Task: estimate the r²SCAN result for orthorhombic Ca<sub>2</sub>TiO<sub>4</sub> in Pnma (remark: without LO-TO splitting).
Answer: highest-frequency Γ mode without LO–TO splitting 772 cm-1

Task: estimate the r2SCAN+rVV10 result for cubic K<sub>3</sub>AsSe<sub>3</sub> in P2<sub>1</sub>3 (remark: without LO-TO splitting).
Answer: highest-frequency Γ mode without LO–TO splitting 250 cm-1

Q: What does GGA-PBEsol give for 2H-gallium phosphide (remark: without LO-TO splitting)?
A: The highest-frequency Γ mode without LO–TO splitting is 366 cm-1.
Experimentally, GaP (F-43m) has a highest zone-centre phonon of 364.2 cm⁻¹ (far-infrared ellipsometry).

Task: estimate the r²SCAN result for WC-type niobium nitride in P-6m2 (ε<sub>biax</sub> = +2% in the (11-20) plane) (remark: without LO-TO splitting).
Answer: highest-frequency Γ mode without LO–TO splitting 506 cm-1

Task: estimate the PET-OMAD-S (machine-learned potential) result for tetragonal ZrVN in P4/nmm (remark: without LO-TO splitting).
Answer: highest-frequency Γ mode without LO–TO splitting 516 cm-1

Q: What does GGA-PBEsol give for tetragonal TiIrAl in I4mm (remark: without LO-TO splitting)?
A: The highest-frequency Γ mode without LO–TO splitting is 373 cm-1.

Task: estimate the GGA-PBE result for tetragonal Cd<sub>2</sub>ZnTe<sub>3</sub> in I-4m2 (remark: without LO-TO splitting).
Answer: highest-frequency Γ mode without LO–TO splitting 169 cm-1

Task: estimate the GGA-PBEsol result for delafossite CuLaO<sub>2</sub> in R-3m (remark: without LO-TO splitting).
Answer: highest-frequency Γ mode without LO–TO splitting 648 cm-1
Experimentally, it has a highest zone-centre phonon of 652 cm⁻¹ (3-layer polytype, powder, Raman).

Task: estimate the GGA-PBEsol result for marcasite-type ruthenium diarsenide (at 6 GPa) (remark: without LO-TO splitting).
Answer: highest-frequency Γ mode without LO–TO splitting 320 cm-1

Task: estimate the HSE result for rhombohedral Rb<sub>2</sub>Cd(SeO<sub>3</sub>)<sub>2</sub> in R-3m (remark: without LO-TO splitting).
Answer: highest-frequency Γ mode without LO–TO splitting 840 cm-1

Q: What does GGA-PBE give for tetragonal ordered NaCl<sub>0.75</sub>Br<sub>0.25</sub> in I4/mmm (+1.5% (100) biaxial strain, out-of-plane dimension fixed) (remark: without LO-TO splitting)?
A: The highest-frequency Γ mode without LO–TO splitting is 182 cm-1.

Task: estimate the PET-OMAD-S (machine-learned potential) result for PtCuAl2 in P-6m2 (remark: without LO-TO splitting).
Answer: highest-frequency Γ mode without LO–TO splitting 343 cm-1

Task: estimate the r²SCAN result for cubic ThPtGe in F-43m (remark: without LO-TO splitting).
Answer: highest-frequency Γ mode without LO–TO splitting 153 cm-1

Q: What does r²SCAN give for orthorhombic LiAgCl<sub>2</sub> in Pmn2<sub>1</sub> (remark: without LO-TO splitting)?
A: The highest-frequency Γ mode without LO–TO splitting is 353 cm-1.

Task: estimate the r2SCAN+rVV10 result for monoclinic InSb<sub>2</sub>S<sub>4</sub>I in C2/m (remark: without LO-TO splitting).
Answer: highest-frequency Γ mode without LO–TO splitting 295 cm-1

Q: What does GGA-PBEsol give for Y2C in R-3m (-3% uniaxial strain along [0001]) (remark: without LO-TO splitting)?
A: The highest-frequency Γ mode without LO–TO splitting is 391 cm-1.

Q: What does r2SCAN+rVV10 give for BeGe2F6 in C2 (remark: without LO-TO splitting)?
A: The highest-frequency Γ mode without LO–TO splitting is 808 cm-1.

Q: What does GGA-PBE give for BN in F-43m (remark: without LO-TO splitting)?
A: The highest-frequency Γ mode without LO–TO splitting is 1026 cm-1.
Measurements on it find a highest zone-centre phonon of 1055 cm⁻¹ (zinc blende, UV Raman).

Task: estimate the PET-OMAD-S (machine-learned potential) result for scheelite hafnium germanate (remark: without LO-TO splitting).
Answer: highest-frequency Γ mode without LO–TO splitting 766 cm-1

Q: What does r²SCAN give for rhombohedral cesium hexafluorobromate in R-3 (remark: without LO-TO splitting)?
A: The highest-frequency Γ mode without LO–TO splitting is 558 cm-1.
Measurements on it find a highest zone-centre phonon of 562 cm⁻¹ (powder, Raman).

Q: What does MACE-MPA-0 (machine-learned potential) give for tetragonal CoMoSi<sub>4</sub> in P4/mmm (remark: without LO-TO splitting)?
A: The highest-frequency Γ mode without LO–TO splitting is 428 cm-1.

Task: estimate the GGA-PBEsol result for alpha-aluminum fluoride in R-3c (ε<sub>biax</sub> = -3% in the (0001) plane) (remark: without LO-TO splitting).
Answer: highest-frequency Γ mode without LO–TO splitting 686 cm-1

Q: What does GGA-PBEsol give for cubic scandium nitride (ε<sub>biax</sub> = +1.5% in the (001) plane) (remark: without LO-TO splitting)?
A: The highest-frequency Γ mode without LO–TO splitting is 333 cm-1.
Experiment gives ScN (Fm-3m) a highest zone-centre phonon of 340.7 cm⁻¹ (film, spectroscopic ellipsometry).

Q: What does PET-MAD-S 1.6 (machine-learned potential) give for tetragonal TaVS<sub>5</sub> in I4mm (remark: without LO-TO splitting)?
A: The highest-frequency Γ mode without LO–TO splitting is 467 cm-1.